Benchmark for B20 FeGe (P213)

Net moment
- calculated, r2SCAN: 0 μB/atom
- calculated, PBE: 0.525 μB/atom
- calculated, AM05: 0.505 μB/atom
- calculated, rev-vdW-DF2: 0.515 μB/atom
- calculated, LDA: 0 μB/atom
- calculated, optB88-vdW: 0.52 μB/atom
- calculated, rVV10: 0.52 μB/atom
- calculated, OFR2: 0.525 μB/atom
- calculated, BEEF-vdW: 0.575 μB/atom
- calculated, HSE06: 1.15 μB/atom
- calculated, vdW-DF-cx: 0.515 μB/atom
- calculated, PBEsol: 0.51 μB/atom
- calculated, r2SCAN+rVV10: 1 μB/atom
- calculated, BLYP: 0.55 μB/atom
- expt.: 0.5 μB (saturation moment per atom, cubic B20)

Bulk modulus
- calculated, PBEsol: 188 GPa
- calculated, r2SCAN: 106 GPa
- expt.: 130 GPa (cubic B20, 295 K, high-pressure synchrotron powder diffraction)
- expt.: 135 GPa (cubic B20, 230 K, high-pressure synchrotron powder diffraction)

Debye temperature
- calculated, r2SCAN: 399 K
- calculated, optB86b-vdW: 458 K
- calculated, BLYP: 362 K
- calculated, revPBE+D3: 486 K
- calculated, r2SCAN+D4: 439 K
- calculated, MS2: 506 K
- calculated, r2SCAN+D3: 446 K
- calculated, AM05: 489 K
- calculated, RPBE: 429 K
- calculated, PBE+D3: 471 K
- calculated, PBEsol: 476 K
- calculated, LDA: 514 K
- calculated, HSEsol: 373 K
- calculated, PBE: 444 K
- expt.: 390 K (cubic B20, single crystal, calorimetric, low-temperature specific heat)

Highest zone-center phonon (calculated without LO-TO splitting)
- calculated, r2SCAN: 285 cm⁻¹
- expt.: 290 cm⁻¹ (cubic B20, single crystal, far-infrared reflectivity)

Band gap
- calculated, r2SCANh: 0.00 eV
- calculated, revPBE+D3: 0.00 eV
- calculated, PBEsol: 0.00 eV
- calculated, revTPSS: 0.00 eV
- calculated, OFR2: 0.00 eV
- calculated, MS2: 0.51 eV
- calculated, r2SCAN: 0.00 eV
- calculated, HSE06: 0.00 eV
- calculated, PBE0: 0.00 eV
- calculated, rVV10: 0.00 eV
- calculated, PBE: 0.00 eV
- calculated, HSEsol: 0.00 eV
- calculated, vdW-DF-cx: 0.00 eV
- calculated, LDA: 0.09 eV
- expt.: 0 eV (a metal, no gap)

Heat capacity at 300 K
- calculated, r2SCAN: 48.8 J/(K mol FeGe)
- expt.: 51.7 J/(mol K) (heat capacity, cubic B20, single crystal, 298 K, heat-pulse calorimetry)